Simulation summary

## BaGa2O4 in P6322
r2SCAN meta-GGA results
volume: 15.9 Å³ per atom

## Cu2TiF6 in P-31m
r2SCAN+U results
volume: 11.8 Å³ per atom

## AgAl in P6_3/mmc
r2SCAN meta-GGA results
volume: 16.5 Å³ per atom
measured: AgAl (R-3m): volume 17.18 Å³/atom (diffraction)

## SnGeSSe in R3m, -1.5% biaxial strain in the (0001) plane
RPBE results
volume: 26.3 Å³ per atom

## YSi2 in P6/mmm
DFT (PBEsol) results
volume: 18.6 Å³ per atom
measured: volume 17.53 Å³/atom (diffraction)

## Ba4Fe3TiO12 in P3m1
r2SCAN meta-GGA results
volume: 13.9 Å³ per atom

## NbOBr2 in C2
optB86b-vdW results
volume: 22.9 Å³ per atom

## BaCoO2 in Imma
r2SCAN meta-GGA results
volume: 16.3 Å³ per atom
measured: BaCoO2 (P3121): volume 16.62 Å³/atom (diffraction)

## calcite CaCO3, ε_biax = -0.8% in the (0001) plane
PET-OMAD-S (machine-learned potential) results
volume: 12.1 Å³ per atom
measured: unstrained CaCO3 (R-3c): volume 12.24 Å³/atom (diffraction)

## ZrTi2HfN4 in P4mm
r2SCAN meta-GGA results
volume: 10.8 Å³ per atom

## periclase (MgO)
SevenNet-0+D3(BJ) (machine-learned potential) results
volume: 9.3 Å³ per atom
measured: volume 9.34 Å³/atom (diffraction)

## LuSbO4 in I-4m2
r2SCAN+rVV10 results
volume: 14.2 Å³ per atom

## rutile ZnF2
r2SCAN+rVV10 results
volume: 11.4 Å³ per atom
measured: volume 11.55 Å³/atom (diffraction)

## InSb in P6_3/mmc
r2SCAN meta-GGA results
volume: 28.5 Å³ per atom
measured: InSb (F-43m): volume 33.85 Å³/atom (diffraction)

## TlC4Br in Immm
r2SCAN+rVV10 results
volume: 17.4 Å³ per atom

## OsRhAs2 in P2_1/m
r2SCAN meta-GGA results
volume: 15.7 Å³ per atom

## CsSbO3 in P2_1/m
r2SCAN meta-GGA results
volume: 20.4 Å³ per atom

## zincite (ZnO)
WC results
volume: 11.9 Å³ per atom
measured: volume 11.80 Å³/atom (diffraction)

## KRu2Cl6 in P-31m
r2SCAN meta-GGA results
volume: 25.8 Å³ per atom

## ordered Ga0.5In0.5P in P-4m2
MS2 results
volume: 23.1 Å³ per atom

## ordered Sn0.25Si0.75 in P-4m2
r2SCAN meta-GGA results
volume: 23.4 Å³ per atom

## SnSi3C2Ge2 in Pm, ε_biax = +0.8% in the (010) plane
GFN1-xTB (tight binding) results
volume: 17.2 Å³ per atom

## NaMgBi in P4/nmm
DFT (PBE) results
volume: 29.5 Å³ per atom

## BN in P-6m2
PET-OMAD-S (machine-learned potential) results
volume: 5.8 Å³ per atom
measured: BN (F-43m): volume 5.91 Å³/atom (diffraction)

## PbS in Cmcm
r2SCAN+rVV10 results
volume: 25.8 Å³ per atom
measured: PbS (Fm-3m): volume 25.98 Å³/atom (200 K, diffraction)

## K2Mn3S4 in C222
DFT (PBEsol) results
volume: 20.9 Å³ per atom

## CsBiSe2 in R-3m
DFT-LDA results
volume: 31.9 Å³ per atom

## LaCd2SbO6 in P2_1
r2SCAN meta-GGA results
volume: 13.4 Å³ per atom

## LiC in Immm, ε_biax = +0.8% in the (001) plane
DFT-LDA results
volume: 11.1 Å³ per atom
measured: unstrained LiC (Immm): volume 11.99 Å³/atom (diffraction)

## spinel Mg2SiO4, at 7.5 GPa
rigid-ion Morse (force field) results
volume: 9.3 Å³ per atom
measured: Mg2SiO4 (Fd-3m) at ambient pressure: volume 9.36 Å³/atom (diffraction)

## NiCoMnF6 in P-31c
r2SCAN+U results
volume: 11.6 Å³ per atom

## rock salt TiN in Fm-3m
DFT (PBE) results
volume: 9.6 Å³ per atom
measured: volume 9.49 Å³/atom (diffraction)